{"formula": "zincblende SiC", "case": "external pressure of 2 GPa", "xc": "MEAM (force field)", "volume [Å³ per atom]": 10.3, "lab value": "SiC (F-43m) at ambient pressure: volume = 10.35 Å³/atom (diffraction)"}
{"formula": "ordered Mg0.5Zn0.5O", "sg": "R3m, no. 160", "xc": "HSE06@PBE", "calculated band gap [eV]": 3.47, "lab value": "Mg0.5Zn0.5O (alloy, P63mc): band gap = 4.5 eV (film)"}
{"formula": "CuI", "sg": "P4/nmm", "xc": "r2SCAN+D4", "density [g/cm³]": 5.96, "energy above competing phases [meV/atom]": 32, "lab value": "CuI (marshite, F-43m): density = 5.63 g/cm³"}
{"formula": "U4BC3", "sg": "C2/m", "xc": "DFT (r2SCAN)", "lead of parallel spins over the best other order [meV per magnetic atom]": -29}
{"formula": "Cd5Zr2S4Cl10", "sg": "P-3m1, no. 164", "xc": "derived from a calculation of effective masses (r2SCAN on HSE06+D3's structure, without spin-orbit coupling)", "mean electron mass within the layers in r2SCAN [mₑ]": 0.65}
{"formula": "CuBS2", "sg": "C222, no. 21", "xc": "r2SCANh", "net moment [μB per atom]": 0.00}
{"formula": "TiRuAgCu", "sg": "I-4m2, no. 119", "xc": "DFT-PBEsol", "mean Fermi velocity [10⁵ m/s]": 3.020, "shear modulus (Hill average) [GPa]": 59.57, "Young's modulus (Hill average) [GPa]": 161.5, "elastic constant C11 [GPa]": 238.9, "elastic constant C12 [GPa]": 215.8, "elastic constant C13 [GPa]": 130.2}
{"formula": "C14 YOs2", "case": "(0001) slab", "xc": "DFT (r2SCAN)", "surface energy [J/m²]": 2.17}
{"formula": "HfOs", "sg": "Pm-3m", "xc": "DFT-PBEsol", "lattice constant a [Å]": 3.219, "density [g/cm³]": 18.35, "mean distance to the nearest neighbour [Å]": 2.788, "lab value": "a = 3.239 Å (CsCl type)"}
{"formula": "KAcS2", "sg": "P6_3/mmc, no. 194", "xc": "hybrid DFT (HSE06)", "net moment [μB per atom]": 0.00}
{"formula": "ZrNBr", "sg": "Pmmn, no. 59", "xc": "r2SCAN+rVV10", "density [g/cm³]": 4.77, "energy above competing phases [meV/atom]": 43, "cohesive energy [eV/atom]": 5.99}
{"formula": "Rb2HfBr6", "sg": "P-3m1", "xc": "DD-r2SCANH with spin-orbit coupling", "excess of the least direct gap over the band gap by DD-r2SCANH [eV]": 0.00}
{"formula": "RaGe3", "sg": "P6_3/mmc, no. 194", "xc": "DFT (r2SCAN)", "density [g/cm³]": 6.65, "energy above competing phases [meV/atom]": 97, "cohesive energy [eV/atom]": 3.59, "states at Fermi level [per eV per atom]": 0.28}
{"formula": "1T-PdSe2", "xc": "r2SCAN+rVV10", "energy of formation [eV per atom]": -0.32}
{"formula": "BaSbTe2F", "sg": "Pmn2_1, no. 31", "xc": "r2SCAN+rVV10", "energy of formation [eV per atom]": -1.74}
{"formula": "CuScTiS4", "sg": "Imma, no. 74", "xc": "DFT-PBE", "energy of formation [eV per atom]": -1.32}
{"formula": "Li3NbS4", "sg": "P-43m", "xc": "G0W0 from r2SCAN", "least direct gap by G0W0 from r2SCAN [eV]": 5.35, "excess of the least direct gap over the band gap by G0W0 from r2SCAN [eV]": 0.28}
{"formula": "ZnO", "xc": "DFT-PBEsol", "volume [Å³ per atom]": 11.8, "lab value": "volume = 11.80 Å³/atom (diffraction)"}
{"formula": "Na2Pb2O3", "sg": "I2_13, no. 199", "xc": "DFT (r2SCAN)", "hole mass in the heaviest direction [mₑ]": 0.23, "holes' distance to the next band at their edge [eV]": 2.10, "electrons' least distance to the next band, among the states near their edge [eV]": 0.59, "holes' least distance to the next band, among the states near their edge [eV]": 1.91, "distance from the electrons' edge to the other spin's [eV]": 0.00, "distance from the holes' edge to the other spin's [eV]": 0.00}
{"formula": "KCeGa8", "sg": "Cmmm, no. 65", "xc": "DFT (r2SCAN)", "energy of formation [eV per atom]": -0.36}
{"formula": "SrHgS2", "sg": "C2/m, no. 12", "xc": "DFT (r2SCAN)", "volume [Å³ per atom]": 28.7}
{"formula": "CdZn2Se2Te", "sg": "P3m1", "xc": "PET-OMAD-S (machine-learned potential)", "bulk modulus [GPa]": 53}
{"formula": "CaCO3", "sg": "P-1", "xc": "DFT (r2SCAN)", "density [g/cm³]": 2.77, "energy above competing phases [meV/atom]": 7, "cohesive energy [eV/atom]": 6.07, "lab value": "CaCO3 (R-3c): cohesive energy = 2850 kJ/mol (standard enthalpy of atomization); CaCO3 (calcite, R-3c): density = 2.7 g/cm³"}
{"formula": "MnCN2", "sg": "R-3m, no. 166", "xc": "DFT (r2SCAN)", "volume [Å³ per atom]": 11.4}